Simulation summary

Experimentally, unstrained CoFe (Pm-3m) has a volume of 11.66 Å³/atom (diffraction). DFT-PBEsol predicts that CoFe (C2/m) (+3% biaxial strain in the (001) plane) has a volume per atom of 10 Å³ per atom.

DFT (r2SCAN) predicts that η-AuSn<sub>4</sub> (Ccce) has a vibrational Helmholtz energy A<sub>vib</sub> at 50 K of 13 meV per atom, a vibrational Helmholtz energy A<sub>vib</sub> at 100 K of 4 meV per atom, a vibrational Helmholtz energy A<sub>vib</sub> at 200 K of -31 meV per atom, a vibrational Helmholtz energy A<sub>vib</sub> at 298 K of -78 meV per atom, a vibrational Helmholtz energy A<sub>vib</sub> at 600 K of -267 meV per atom and a vibrational Helmholtz energy A<sub>vib</sub> at 1000 K of -577 meV per atom.

r2SCAN+rVV10 predicts that La4As3 (I-43d) has an interband part of Im ε(ω) at a photon energy of 3 eV of 9.5 and an interband part of Im ε(ω) at a photon energy of 5 eV of 9.5.

DFT (r2SCAN) gives rhombohedral BaMg<sub>2</sub>Sn<sub>2</sub>Zn<sub>2</sub> (R-3m) a volume per atom of 25 Å³ per atom.

DFT (r2SCAN) predicts that hexagonal Co<sub>2</sub>PdPt (P-6m2) has a volume per atom of 13 Å³ per atom.

r2SCAN+rVV10 gives K3Na2I5 (Immm) an energy above the ground-state hull of 13 meV per atom, a cohesion energy of 2.82 eV atom⁻¹, a ρ of 3.40 g cm⁻³ and a formation energy per atom including spin-orbit coupling of -1.577 eV atom⁻¹.

r2SCAN + SOC predicts that conduction electrons in monoclinic BaHfO<sub>6</sub>SrZr (P2<sub>1</sub>) has an absolute Seebeck coefficient S(T = 600 K) at doping level N = 1e+18 cm⁻³ of -614 μV K⁻¹, an absolute Seebeck coefficient S(T = 600 K) at doping level N = 1e+19 cm⁻³ of -418 μV K⁻¹, an absolute Seebeck coefficient S(T = 600 K) at doping level N = 1e+20 cm⁻³ of -235 μV K⁻¹ and an absolute Seebeck coefficient S(T = 600 K) at doping level N = 1e+21 cm⁻³ of -101 μV K⁻¹.

r2SCAN+U gives orthorhombic CuLiO<sub>9</sub>P<sub>3</sub> (P2<sub>1</sub>2<sub>1</sub>2<sub>1</sub>) an average Bader volume of Li of 3.1 Å^3, an average Bader volume of Cu of 9.1 Å^3, an average Bader volume of P of 2.8 Å^3 and an average Bader volume of O of 14.8 Å^3.

DFT (r2SCAN) predicts that tetragonal BaO<sub>4</sub>Re (I4<sub>1</sub>/a) has an electron DOS effective mass of 5.3 m_0, an effective density of states in the conduction band at 300 K of 3.1e+20 cm⁻³, a separation between the lowest conduction band and the next one of the same spin of 0.02 eV, an effective mass of a hole (m*<sub>h</sub>) of 16 m_0, a m<sub>h</sub>* (DOS) of 13 m_0 and a N<sub>v</sub> at 300 K of 1.2e+21 cm⁻³.

DFT (r2SCAN) gives L12 CrPt3 (Pm-3m) a bulk modulus K of 237 GPa.

r2SCAN + SOC predicts that conduction electrons in trigonal Al<sub>2</sub>Ge<sub>2</sub>Sr (P-3m1) (remark: The undoped crystal's own electrons and holes change the coefficient by 10 μV/K or more up to 10²⁰ per cm³ at 300 K, up to 10²⁰ at 600 K and up to 10²⁰ at 900 K, and the second set's often at heavier doping and lower temperature too. Those values hang on the overlap, and on giving electrons and holes the same relaxation time. r2SCAN can close a real gap. HSE06 gives these bands no gap) has an absolute Seebeck coefficient S(T = 600 K) at doping level N = 1e+18 cm⁻³ of -71 μV K⁻¹, an absolute Seebeck coefficient S(T = 600 K) at doping level N = 1e+19 cm⁻³ of -74 μV K⁻¹, an absolute Seebeck coefficient S(T = 600 K) at doping level N = 1e+20 cm⁻³ of -95 μV K⁻¹ and an absolute Seebeck coefficient S(T = 600 K) at doping level N = 1e+21 cm⁻³ of -60 μV K⁻¹.

r2SCAN+rVV10 gives orthorhombic Se<sub>3</sub>Y (Cmcm) a C<sub>11</sub> of 148 GPa, a C<sub>12</sub> of 15.8 GPa, a C<sub>13</sub> of 71.9 GPa, a C<sub>22</sub> of 66.9 GPa, a C<sub>23</sub> of 16.1 GPa and a C<sub>33</sub> of 148 GPa.